{"compound": "CsF3 (cesium trifluoride)", "space_group": "Cmcm, no. 63", "method": "an independent-particle absorption spectrum (r2SCAN, shifted to HSE06's gap)", "birefringence at 589 nm": 0.898, "refractive index at 589 nm": 1.84, "computed height of the onset of absorption above the band gap [eV]": 0.03}
{"compound": "BaS2", "space_group": "C2/c", "system": "neutral S vacancy, 24-atom cell", "method": "HSE03", "computed widest gap near the Fermi level [eV]": 2.441, "computed gap between filled and empty levels [eV]": 2.441, "experiment": "BaS2 (C2/c): band gap 2.72 eV (nanostructure, diffuse reflectance)"}
{"compound": "KYS2", "space_group": "R-3m", "method": "DFT (PBE)", "volume [Å³ per atom]": 26, "experiment": "volume 25.54 Å³/atom (293 K, diffraction)"}
{"compound": "Pt5PbSi", "space_group": "P4/mmm, no. 123", "method": "DFT (r2SCAN)", "magnetic moment [μB per atom]": 0.0}
{"compound": "Sr2CoSbO6", "space_group": "P-1, no. 2", "method": "r2SCAN+rVV10", "volume [Å³ per atom]": 12}
{"compound": "Ga2AlPSb2", "space_group": "I-4m2, no. 119", "method": "DFT (PBEsol)", "elastic constant C13 [GPa]": 43.97, "elastic constant C33 [GPa]": 95.09, "elastic constant C44 [GPa]": 41.71, "Poisson's ratio (Hill average)": 0.261, "Vickers hardness (empirical estimate) [GPa]": 5.168, "longitudinal speed of sound in a polycrystal [km/s]": 4.728}
{"compound": "Fe2IrTcO8", "space_group": "P2, no. 3", "method": "DFT (r2SCAN)", "density [g/cm³]": 7.07, "energy above competing phases [meV/atom]": 40, "cohesive energy [eV/atom]": 5.19, "states at Fermi level [per eV per atom]": 0.17}
{"compound": "beta-silicon nitride", "space_group": "P63/m, no. 176", "method": "DFT (r2SCAN)", "electron effective mass [electron masses]": 0.51, "experiment": "Si3N4 (amorphous): electron mass 0.5 m_e (film, approximate value)"}
{"compound": "TlCuSe", "space_group": "P4/nmm, no. 129", "method": "DFT (r2SCAN)", "density [g/cm³]": 8.27, "energy above competing phases [meV/atom]": 28, "cohesive energy [eV/atom]": 3.13}
{"compound": "Nb2AlC MAX phase", "space_group": "P63/mmc", "method": "r2SCAN+rVV10", "density [g/cm³]": 6.45, "energy above competing phases [meV/atom]": 3, "cohesive energy [eV/atom]": 6.85, "states at Fermi level [per eV per atom]": 0.38, "experiment": "density 6.5 g/cm³"}
{"compound": "NaBiCu2O4", "space_group": "P4/mmm, no. 123", "method": "r2SCAN+rVV10", "largest atomic moment [μB]": 0.48, "magnetisation [T]": 0.00, "lead of parallel spins over the best other order [meV per magnetic atom]": -40}
{"compound": "CdInIrS4", "space_group": "Imma, no. 74", "method": "DFT (r2SCAN)", "computed band gap [eV]": 0.8}
{"compound": "rock-salt lithium iodide", "system": "-0.75% (001) biaxial strain", "method": "HSE06@PBE", "computed smallest direct gap [eV]": 5.485, "experiment": "unstrained LiI (NaCl structure, Fm-3m): band gap 6.1 eV"}
{"compound": "RbVCl6", "space_group": "R-3, no. 148", "method": "r2SCAN+rVV10", "remark": "without LO-TO splitting", "highest zone-center phonon [cm⁻¹]": 351}
{"compound": "Ti6AgAu", "space_group": "Pm-3, no. 200", "method": "DFT (r2SCAN)", "bulk modulus [GPa]": 138}
{"compound": "BaTeO3", "space_group": "P21/m", "method": "G0W0 from r2SCAN (with r2SCAN's spin-orbit coupling added)", "computed least direct gap by G0W0 with spin-orbit coupling [eV]": 4.90, "computed excess of the least direct gap over the band gap by G0W0 with spin-orbit coupling [eV]": 0.04}
{"compound": "ordered AuGa0.5Al1.5", "space_group": "R3m, no. 160", "method": "DFT (r2SCAN)", "volume [Å³ per atom]": 18}
{"compound": "B3 aluminum antimonide", "method": "PBE0", "computed band gap [eV]": 2.4, "experiment": "band gap 1.6 eV"}
{"compound": "ordered LiLaSb1.5As0.5", "space_group": "P4mm, no. 99", "method": "DFT (r2SCAN)", "density [g/cm³]": 5.96, "energy above competing phases [meV/atom]": 12, "cohesive energy [eV/atom]": 3.79, "states at Fermi level [per eV per atom]": 0.15}
{"compound": "BaNi2P2O8", "space_group": "R-3, no. 148", "method": "DFT (PBEsol)", "volume [Å³ per atom]": 12, "experiment": "volume 11.98 Å³/atom (173 K, diffraction)"}
{"compound": "U3P2Se", "space_group": "C2/m, no. 12", "method": "DFT (r2SCAN)", "largest atomic moment [μB]": 2.35, "size of the spin polarisation at Fermi level [%]": 9}
{"compound": "YbOBr (ytterbium oxybromide)", "space_group": "P4/nmm, no. 129", "method": "DFT (PBE)", "largest atomic moment [μB]": 0.75, "magnetisation [T]": 0.17, "size of the spin polarisation at Fermi level [%]": 100, "lead of parallel spins over the best other order [meV per magnetic atom]": 0.0}
{"compound": "MgMnN2", "space_group": "Fd-3m", "method": "DFT (r2SCAN)", "density [g/cm³]": 4.93, "energy above competing phases [meV/atom]": -165, "cohesive energy [eV/atom]": 4.48}
{"compound": "PrNi2", "space_group": "Fd-3m, no. 227", "method": "DFT (PBE)", "density [g/cm³]": 8.56, "energy above competing phases [meV/atom]": 15, "states at Fermi level [per eV per atom]": 0.46}
{"compound": "normal spinel magnesium aluminate", "system": "P = 1.5 GPa", "method": "HSE06@PBE", "computed band gap [eV]": 7.1}
{"compound": "CuCr2O7 (copper dichromate)", "space_group": "C2/c, no. 15", "method": "DFT (r2SCAN)", "remark": "the magnetic order is undecided", "magnetic moment [μB per atom]": 0.0}
{"compound": "Li3V2O5", "space_group": "P21/m", "method": "r2SCAN+U", "volume [Å³ per atom]": 9}
{"compound": "Si8C5Ge3", "space_group": "Pm, no. 6", "system": "P = 5 GPa", "method": "PW91", "computed band gap [eV]": 0.0}
{"compound": "MgInPS", "space_group": "Pmn21", "method": "DFT (r2SCAN)", "electron effective mass [electron masses]": 0.19}
{"compound": "YCuSi", "space_group": "P63/mmc, no. 194", "method": "r2SCAN+rVV10", "formation energy [eV per atom]": -0.7}
{"compound": "CdSnO3", "space_group": "C2/m", "system": "(001) surface, 21.1 Å film", "method": "LAK", "computed smallest direct gap [eV]": 1.504, "experiment": "bulk CdSnO3 (Pnma): optical gap 3.0 eV (at an unstated temperature)"}
{"compound": "MgCd(SCN)4", "space_group": "P21", "method": "DFT (r2SCAN)", "computed least direct gap [eV]": 4.51}